DFT results

When AgLi₂LaP₂ (P3̄m1) (under uniaxial strain of -3% in the [0001] direction) is calculated with PET-MAD-S 1.6 (machine-learned potential), the volume is 18 Å³ per atom. We ran r2SCAN+D3(BJ) on Hf₂Pt₂S₃Se₅ (P3m1) (under uniaxial strain of +1% in the [11̄00] direction) and found that its volume is 22 Å³ per atom. When BaAlF₆ (Fm3̄m) is calculated with WC, the volume is 21 Å³ per atom. We ran DFT (r2SCAN) on Ti₉Nb₄Al₁₁ (Cmmm) and found that its volume is 16 Å³ per atom. We ran r2SCAN+D3(BJ) on Pt₅SSe₄Te₅ (P3m1) ((0001) in-plane biaxial strain of -0.5%) and found that its volume is 22 Å³ per atom. In experiments on SiP (Cmc21), the volume is 20.64 Å³/atom (293 K, diffraction). When silicon phosphide (R3̄c) is calculated with r2SCAN+rVV10, the volume is 21 Å³ per atom. When Sc₆Ag₅ (Immm) is calculated with DFT (r2SCAN), the volume is 21 Å³ per atom. In experiments on CHCuN7 (P212121), the volume is 12.15 Å³/atom (173 K, diffraction). When CHCuN7 (P212121) is calculated with r2SCAN+rVV10, the volume is 12 Å³ per atom. When Li₄Pd₃ (I4/mmm) is calculated with vdW-DF-cx, the volume is 13 Å³ per atom. We ran DFT (PBEsol) on CoNi3GeSi3 (R3) (-1.5% biaxial strain in the (0001) plane) and found that its volume is 11 Å³ per atom. When NaLi₂AgHfS₄ (P4̄2m) is calculated with r2SCAN+D3(BJ), the volume is 24 Å³ per atom. We ran DFT (PBEsol) on ZnSnSe (P3m1) and found that its volume is 22 Å³ per atom.